First-principles data

Task: estimate the r2SCAN+U result for uvarovite (Cr2Ca3Si3O12).
Answer: mean coefficient of linear thermal expansion at 100 K 2.3 ppm/K, mean coefficient of linear thermal expansion at 200 K 5.2 ppm/K, mean coefficient of linear thermal expansion at room temperature 6.8 ppm/K, mean coefficient of linear thermal expansion at 400 K 7.6 ppm/K, mean coefficient of linear thermal expansion at 500 K 8.1 ppm/K and mean coefficient of linear thermal expansion at 700 K 8.7 ppm/K
Experimentally, it has a linear thermal expansion coefficient of 7.9 10⁻⁶/K (polycrystal, 300 K, zero-pressure value from P-V-T fit).